Simulation summary

| formula | symmetry | case | functional | result | expt. |
|---|---|---|---|---|---|
| lanthanum oxide bromide | No. 129 | - | r2SCAN+rVV10 | mean atomic volume 21 Å³/atom | volume = 21.07 Å³/atom (diffraction) |
| CaTi2O4 | No. 88 | - | r2SCAN+U | net magnetization 0.0 μB per atom | - |
| Pb3Si | P3m1 | - | PBEsol | formation energy from the elements 0.5 eV/atom | - |
| CuNbS3 | No. 62 | start: r²SCAN | G₀W₀@r2SCAN | smallest vertical quasi-particle gap at the G₀W₀ level with an r²SCAN reference 0.69 eV; E_g,dir − E_g (G0W0 on r2SCAN) 0.02 eV | - |
| MnSO3F2 | No. 9 | - | r2SCAN+U | crystallographic density D_x 2.88 g/cm³; energy above the lowest-energy combination of other phases 9 meV atom⁻¹ | - |
| MnRu3 | No. 123 | - | PET-OMat-S (machine-learned potential) | min. optical phonon freq. at Γ (imag. as negative) 118.2 cm⁻¹ | - |
| TaVGa | No. 63 | - | r²SCAN | computed band gap E_g 0.0 eV | - |
| zincblende zinc monoselenide | No. 216 | (111) plane strained biaxially by +3%, remaining dimensions unchanged | PBE | computed minimum vertical band gap 0.839 eV | unstrained ZnSe (F-43m): band gap = 2.8 eV (0 K) |
| Si3CGe2 | No. 44 | +3% equibiaxial strain in (001) | rSCAN | computed band gap E_g 0.0 eV | - |
| wurtzite aluminium arsenide(11-20) | - | 16.2 Å thick film | PBE0@PBE | surface electron affinity (EA) 3.2 eV | AlAs (zincblende, F-43m): surface electron affinity = 3.5 eV (298 K) |
| lanthanum hexaboride | No. 221 | - | PET-OMat | isochoric thermal pressure coefficient γ_V (ML potential, 300 K) 2.86 MPa/K | - |
| YSc4Si3 | No. 63 | - | PBE | net magnetization 0.0 μB per atom | - |
| NbRuSi | No. 216 | fixed VRuSi cell | LDA | density of states N(E) averaged over approximately E_F ± 0.2 eV 1.011 states/eV per atom; avg. Fermi velocity v_F 3.791 10⁵ m/s | - |
| bcc elemental lithium | - | at a pressure of 3 GPa | PET-OMAD-S (machine-learned potential) | compression modulus 22 GPa | Li (Im-3m) at ambient pressure: bulk modulus = 11.1 GPa (polycrystal, 295 K, ultrasonic pulse-echo) |
| Ca3Y(BO3)3 | No. 8 | - | PBEsol | crystallographic density D_x 3.32 g/cm³ | - |
| W7Ta | No. 200 | - | EAM (force field) | compression modulus 278 GPa | - |